Simulation summary

When hexagonal La(0001) deposited on trigonal Ge2Sb2Te5(0001) is calculated with r2SCAN+rVV10 with HSE06 band edges (remark: this method failed a lab check: a barrier's change between two metals on one substrate), the electron barrier is 0.14 eV and the hole barrier is 0.19 eV.

When wesselsite (CuO10Si4Sr) (evaluated at temperature T = 300 K) is calculated with r2SCAN meta-GGA, the median speed (heat carriers) is 2.2 km/s.

We ran r2SCAN+rVV10 on Cl6LiPb2Rb in #146 and found that its mean electron mass is 1.00 m_e.

When BaS3Se in #62 is calculated with r2SCAN+rVV10, the field gradient Vzz (Ba) is 2.75 ×10²¹ V/m², the field gradient's asymmetry (Ba) is 0.63, the quadrupole coupling size (Ba) is 15.7 MHz, the highest NQR line (Ba) is 8.36 MHz, the field gradient Vzz (Se) is -26.7 ×10²¹ V/m² and the field gradient's asymmetry (Se) is 0.01.

We ran HSE06 hybrid DFT on Ag2Al3Co in #123 and found that its energy of formation is -0.21 eV/atom.

When Bi14MoO24 in #1 is calculated with r2SCAN meta-GGA, the strongest Raman line is 143 cm-1, the strongest Raman line percent of area is 30, the strongest Raman line efficiency is 1400 ×10⁻⁹ per cm per sr, the total Raman efficiency is 4600 ×10⁻⁹ per cm per sr and the mean electronic permittivity is 5.18.

We ran r2SCAN+rVV10 with HSE06 band edges on a N-for-S substitution (N(S)) in Rb2S2 in #189 (2e (0, 0, 0.32), under optimal growth conditions for forming this defect) and found that its formation energy with Fermi level in mid gap is 3.34 eV.

When S on Zn's site in Zn3BeS4 in I-42m (site 4d at 0 0.5 0.25) is calculated with r2SCAN with HSE06 band edges, the emission width at 300 K (hole capture at charge -1) is 0.55 eV.

When ZnB2S4O16 in P21/c is calculated with HSE06 hybrid DFT, the calculated band gap is 7.51 eV.

We ran GGA-PBEsol on WPd3 in P63/mmc and found that its calculated band gap is 0.00 eV.

When Al4O8Sn in #12 is calculated with r2SCAN meta-GGA, the energy of formation is -2.94 eV/atom.

We ran optB86b-vdW on MgHg2S3 in Cmc21 and found that its mean electron mass is 0.11 m_e.

When As3PSi2Zn2 in #5 is calculated with r2SCAN meta-GGA, the distance to the next valence band is 0.07 eV.

When Fr2TeCl6 in Fm-3m (+2.4% biaxial strain in the (110) plane) is calculated with HSE06 hybrid DFT, the onset of strong absorption (10 per μm) is 3.821 eV, the reflectance at 589 nm is 9.733 %, the refractive index at 589 nm is 1.907, the extinction coefficient at 589 nm is 0.000, the refractive index at 193 nm is 2.114 and the extinction coefficient at 193 nm is 1.434.

We ran GGA-PBEsol on scheelite-type YVO4 in I41/a (+2.4% biaxial strain in the (100) plane) and found that its volume is 11.9 Å³/atom. In the lab, unstrained YVO4 (I41/amd) shows a volume of 13.28 Å³/atom (diffraction).

We ran r2SCAN with HSE06 band edges on an Al-for-Zn substitution (Al(Zn)) in As4SiSnZn2 in #82 (site 2a: 0 0 0) and found that its transition level above valence band (+1/0) is 1.36 eV and its transition level below conduction band (+1/0) is 0.01 eV.

We ran r2SCAN with HSE06 band edges on a H interstitial defect (H(i)) in beta-MgO4S (at the defect's most favorable μ limit) and found that its formation energy with Fermi level in mid gap is 1.91 eV.

When melt-quenched amorphous 50Al2O3–50Sc2O3 (mol%) is calculated with r2SCAN+rVV10 (remark: a learned potential made the glass), the harmonic heat capacity (100 K) is 0.231 J/(g K), the harmonic heat capacity (150 K) is 0.396 J/(g K), the harmonic heat capacity (200 K) is 0.535 J/(g K), the harmonic heat capacity (250 K) is 0.644 J/(g K), the harmonic heat capacity (300 K) is 0.726 J/(g K) and the harmonic heat capacity (400 K) is 0.834 J/(g K).

We ran rev-vdW-DF2 on AsCl3 in R-3 and found that its lowest optical phonon at the zone centre (negative if imaginary) is 52.82 cm⁻¹.

We ran PBEsol+DMFT at 600 K with a fixed double counting on Fe4MnTi in #216 and found that its magnetic ions' share of the states at the poorer edge of the gap by DMFT, taken as 0 if there is no gap or a wide band sets it is 0.00 % and its mean lasting moment of the Mn atoms by DMFT is 3.55 μB.

We ran r2SCAN meta-GGA on Na3Sr2OsO6 in C2/m and found that its calculated least direct gap is 1.71 eV and its calculated band gap with spin-orbit coupling is 1.44 eV.

We ran r2SCAN meta-GGA on BaPt2Zn in #166 and found that its mean Bader basin volume (Ba) is 28.1 Å³, its mean Bader basin volume (Pt) is 25.8 Å³ and its mean Bader basin volume (Zn) is 16.0 Å³.

We ran r2SCAN+rVV10 on Fm-3m Cu(110) on I4/mmm Sr4P2O(001), fit 4 and found that its shortest distance across is 2.54 Å and its interface dipole is 2.60 eV.

When a film of Mo on 6H-SiC(000-1) is calculated with r2SCAN with HSE06 band edges (remark: this method failed its lab check), the electron barrier is 0.85 eV and the hole barrier is 2.06 eV. Measurements on Mo on SiC (6H) find a Schottky barrier for electrons of 0.7 eV (300 K, n-type, C-V) and a Schottky barrier for holes of 1.6 eV (300 K, p-type, I-V).

When CrS4TiZn in #74 is calculated with r2SCAN meta-GGA, the mean on site force constant (Zn) is 106 N/m, the mean on site force constant (Cr) is 172 N/m, the mean on site force constant (Ti) is 143 N/m and the mean on site force constant (S) is 148 N/m.

When Mo2O4Zn in #2 is calculated with r2SCAN+U, the shear modulus is 52.6 GPa, the Young's modulus is 142 GPa, the Poisson ratio is 0.35, the density is 5.97 g/cm³, the hydrostatic bulk modulus is 149 GPa and the universal anisotropy index is 0.96.

When trigonal SnSe2(0001)/cubic MgTe2(110) is calculated with r2SCAN+rVV10, the work of separation is 0.261 J/m², the shortest distance across is 2.81 Å and the interface dipole is 0.441 eV.

We ran r2SCAN+rVV10 on 1L MoSe2 in contact with TiTe2 and found that its unrelaxed work of separation is 0.278 J/m², its spacing is 3.613 Å, its work function of the contact is 5.030 eV and its change of vacuum level on adding the sheet is -0.066 eV.

When Bi4I2O5 in #14 is calculated with DD-r2SCANH with spin-orbit coupling, the calculated band gap is 3.13 eV. Experimentally, Bi4I2O5 (monoclinic, P21) has an optical gap of 2.18 eV (previously reported value).

When BiCdK2SbSr in #26 is calculated with r2SCAN+rVV10, the mean Bader basin volume (K) is 23.7 Å³, the mean Bader basin volume (Sr) is 21.9 Å³, the mean Bader basin volume (Cd) is 27.8 Å³, the mean Bader basin volume (Bi) is 52.4 Å³ and the mean Bader basin volume (Sb) is 54.4 Å³.

We ran r2SCAN meta-GGA on a random alloy of Ba5NbTa3O15 in P-3m1 and found that its mean nearest neighbour distances (Nb–O) is 1.96 Å and its mean nearest neighbour distances (Ta–O) is 1.96 Å.

We ran GGA-PBEsol on the (010) surface of BaCu2Ga5 in Immm (17.7 Å film) and found that its work function is 4.02 eV.